- Co3Mo (P63/mmc, 298 K): formation enthalpy (lab-measured) -21.2 kJ/mol
- VB2 (P6/mmm, 298 K): formation enthalpy (lab-measured) -212.1 kJ/mol
- Al2SiO5 (P-1, 298 K): formation enthalpy (lab-measured) -2594 kJ/mol
- Na2S (Fm-3m, 298 K): formation enthalpy (lab-measured) -366.2 kJ/mol
- InCuS2 (I-42d, from 902 to 1,110 K, by Knudsen-cell mass spectrometry): formation enthalpy (lab-measured) -222 kJ/mol
- MgI2 (P-3m1, powder, 298 K): formation enthalpy (lab-measured) -368.5 kJ/mol
- VSi2 (P6422, powder): formation enthalpy (lab-measured) -112.4 kJ/mol
- ScRh3 (Pm-3m, by direct synthesis calorimetry): formation enthalpy (lab-measured) -207 kJ/mol